Calculated properties

Compound; Space group; System; Theory; Result; expt.
cubic ReO₃; -; -1.2% isotropic strain within the (001) plane; PBEsol; "mean Fermi velocity 8.994 10⁵ m/s; Drude plasma energy (mean over directions) 5.943 eV; Drude plasma energy (in the basal plane) 6.000 eV; Drude plasma energy (along c) 5.827 eV; resistivity times mean free path, ρλ (mean over directions) 12.72 10⁻¹⁶ Ω m²; resistivity times mean free path, ρλ (in the basal plane) 12.60 10⁻¹⁶ Ω m²"; unstrained ReO3 (Pm-3m): plasma energy = 5.5 eV
tetragonal Mo₅SiSb₂; I4/mcm; -; r2SCAN; "density 9.57 g/cm³; energy above competing phases 254 meV/atom; cohesive energy 4.65 eV/atom; states at Fermi level 0.92 per eV per atom"; -